The element actinium has an ionization potential of 5.38 eV.

The measured ionization potential of silicon is 8.15 eV.

Iodine has an ionization potential of 10.45 eV.

For fluorine, the ionization potential is 17.42 eV.

For hydrogen, the ionization potential is 13.60 eV.

Tables give the ionization potential of promethium as 5.58 eV.